Computed values

| Compound | Space group | Method | Remark | Energy of formation [eV per atom] | experiment |
|---|---|---|---|---|---|
| Ni2AuIn2 | #156 | r2SCAN | - | -0.2 | - |
| AsI3 | R-3 | PBEsol | it relaxed far from the starting structure | -0.2 | formation enthalpy -58.2 kJ/mol (298.15 K, evaluated thermochemical table) |
| C18H14F4I2N4 | C2/m | r²SCAN+rVV10 | - | -0.2 | - |
| RbKTl2Br4 | P2/m | PET-MAD-S 1.6 (machine-learned potential) | - | -1.6 | - |
| ordered Al0.75In0.25P0.25As0.75 | #8 | HSE06 | - | -0.2 | - |
| Cu3PS4 | #31 | SCAN | - | -0.4 | - |
| RbLiCdSeS | #20 | LDA | doubtful: it includes the strain energy of another functional's geometry | -1.1 | - |
| Th2Co2Tl | #65 | r2SCAN | - | -0.2 | - |
| Co3CuAg4 | #156 | optB86b-vdW | doubtful: it includes the strain energy of another functional's geometry | 0.3 | - |
| LaAuTe2 | Pbcm | r²SCAN+rVV10 | - | -1.2 | - |
| CdGeAsP | #24 | HSE06 | - | -0.2 | - |
| MgRhAgGa | #216 | PBEsol | - | -0.4 | - |
| Mg2Ag4In | P1 | r2SCAN | - | -0.1 | - |
| Ba2Zn2PSbF2 | #99 | PBEsol | - | -1.8 | - |
| WPt5 | #155 | vdW-DF-cx | doubtful: it includes the strain energy of another functional's geometry | -0.2 | - |
| Rb2Sn3Te5 | #12 | r²SCAN+SOC | doubtful: it includes the strain energy of another functional's geometry | -0.6 | - |
| ordered Hg0.8Cd0.2S | #156 | r²SCAN+rVV10 | - | -0.3 | - |
| Rb2HoYO4 | #164 | r2SCAN | - | -3.0 | - |
| Re4Si7 | #8 | rVV10 | - | -0.3 | - |
| GeNb2O7 | #52 | r²SCAN+rVV10 | - | -2.5 | - |
| ordered Mg0.75Zn0.25S0.75Te0.25 | #160 | HSE06 | - | -1.2 | - |
| Cs2Ba2NpO6 | #12 | r²SCAN+U | - | -2.7 | - |
| HgGeSb2 | #122 | r²SCAN+rVV10 | - | 0.1 | - |
| AgCrTiS4 | #11 | r2SCAN | - | -1.0 | - |